First-principles data

GGA-PBEsol run on Cu2CdHfSe4 (copper cadmium hafnium selenide) (I-42m), under uniaxial strain of -1% in the [001] direction finished: volume = 23.7 Å^3/atom
r²SCAN run on YbYV2O8 (ytterbium yttrium vanadium oxide) (I-4m2) finished: volume = 13.1 Å^3/atom
r²SCAN+rVV10 run on RbK2BiI6 (rubidium potassium bismuth iodide) (R3) finished: volume = 48.0 Å^3/atom
r²SCAN run on intermetallic Co2PtPd (P4/mmm), ferromagnetic configuration finished: volume = 13.3 Å^3/atom
r²SCAN+rVV10 run on RbTlY2S4 (rubidium thallium yttrium sulfide) (P-6m2) finished: volume = 26.3 Å^3/atom
r²SCAN run on intermetallic LaPdIn (Pnma) finished: volume = 24.1 Å^3/atom
HSEsol run on Be6Al4Si8C11N4 (P3m1) finished: volume = 9.2 Å^3/atom
r²SCAN run on BaYAgTe3 (Cmcm) finished: volume = 32.8 Å^3/atom [lab value: volume = 31.42 Å³/atom (diffraction)]
r²SCAN+rVV10 run on C13H20N2O5 (C2/c) finished: volume = 8.4 Å^3/atom
SevenNet-l3i5 (machine-learned potential) run on intermetallic TiCu3Ga4 (P4/mmm) finished: volume = 14.5 Å^3/atom
BLYP run on intermetallic NbAuLi (Cmme), at a pressure of 12 GPa finished: volume = 15.1 Å^3/atom
r²SCANh run on Pb16Ti15GeO48 (I4/mmm) finished: volume = 12.0 Å^3/atom
r²SCAN run on SrCuGaGe2 (strontium copper gallium germanide) (I-4m2) finished: volume = 19.8 Å^3/atom
r²SCAN run on intermetallic ScPd (Pnma) finished: volume = 18.5 Å^3/atom [lab value: ScPd (Pm-3m): volume = 17.69 Å³/atom (diffraction)]
r²SCAN+rVV10 run on La4InTe3 (lanthanum indium telluride) (Pm-3m) finished: volume = 34.1 Å^3/atom
r²SCAN+rVV10 run on yttrium oxychloride (YOCl) (R-3m) finished: volume = 19.1 Å^3/atom [lab value: YOCl (P4/nmm): volume = 16.75 Å³/atom (diffraction)]
MS1 run on stannite Cu2ZnSiTe4, at a pressure of 3 GPa finished: volume = 25.0 Å^3/atom
r²SCAN+D4 run on SrCu2O2 (I41/amd) finished: volume = 14.4 Å^3/atom
GGA-PBEsol run on intermetallic V4Ta (R-3m) finished: volume = 13.9 Å^3/atom
r²SCAN run on intermetallic LaNbRh2Bi2 (Pmn2_1) finished: volume = 23.7 Å^3/atom
AM05 run on CsRbNaP (P63mc) finished: volume = 36.3 Å^3/atom
WC run on ordered SrS0.75Se0.25 (P4/mmm), at a pressure of 0.5 GPa finished: volume = 27.2 Å^3/atom
r²SCAN run on intermetallic Hf2MoAl (Fm-3m) finished: volume = 18.5 Å^3/atom
r²SCAN run on W3IrC2 (tungsten iridium carbide) (P-6m2) finished: volume = 12.0 Å^3/atom
GGA-PBEsol run on CsBiH (P-1) finished: volume = 34.5 Å^3/atom
r²SCAN run on intermetallic Ba2AuZn3Al4 (P-4m2) finished: volume = 22.6 Å^3/atom
r²SCAN run on intermetallic Zr2Ni3PdIn2 (P-4m2) finished: volume = 16.1 Å^3/atom
r²SCAN run on lead metastannate (PbSnO3) (I4/mcm), under biaxial strain of -1.5% in the (001) plane finished: volume = 13.3 Å^3/atom [lab value: unstrained PbSnO3 (Fd-3m): volume = 15.39 Å³/atom (diffraction)]
LDA run on CsAg3F6 (cesium silver fluoride) (Cmmm) finished: volume = 16.4 Å^3/atom
HSE run on intermetallic YZn (Cmcm) finished: volume = 24.0 Å^3/atom [lab value: YZn (Pm-3m): volume = 22.90 Å³/atom (diffraction)]
r²SCAN run on rhombohedral perovskite LaCuO3, under biaxial strain of +1% in the (0001) plane finished: volume = 11.6 Å^3/atom [lab value: unstrained LaCuO3 (R-3c): volume = 11.54 Å³/atom (diffraction)]
r²SCAN run on WSi3C4 (Amm2), under biaxial strain of -1.5% in the (001) plane finished: volume = 10.9 Å^3/atom